Values from experiment

Experiments find that NaCoC4O4 (Pbcm, 40 atoms per cell, diffraction) has a conventional cell volume of 699.5 Å³.

Experiments find that PbTe (rock salt, Fm-3m, Z = 4, 300 K, synchrotron powder XRD) has a conventional cell volume of 269.8 Å³.

Experiment gives CoH8C4O7 (P-1, Z = 2, 167 K, diffraction) a conventional cell volume of 379.8 Å³.

Experiment gives CsSbF6 (R-3, hexagonal axes, 24 atoms per cell, diffraction) a conventional cell volume of 446.9 Å³.

Experiments find that Ag (Fm-3m, 4 atoms per cell, diffraction) has a conventional cell volume of 67.47 Å³.

Experiments find that Fe3Al2Si3O12 (almandine (garnet), Ia-3d, Z = 8) has a conventional cell volume of 1509 Å³.

Experiments find that Mg23Th6 (β, fcc, Fm-3m, Z = 4) has a conventional cell volume of 2924 Å³.

Experiments find that DyRh2Si2 (I4/mmm, Z = 2) has a conventional cell volume of 160.1 Å³.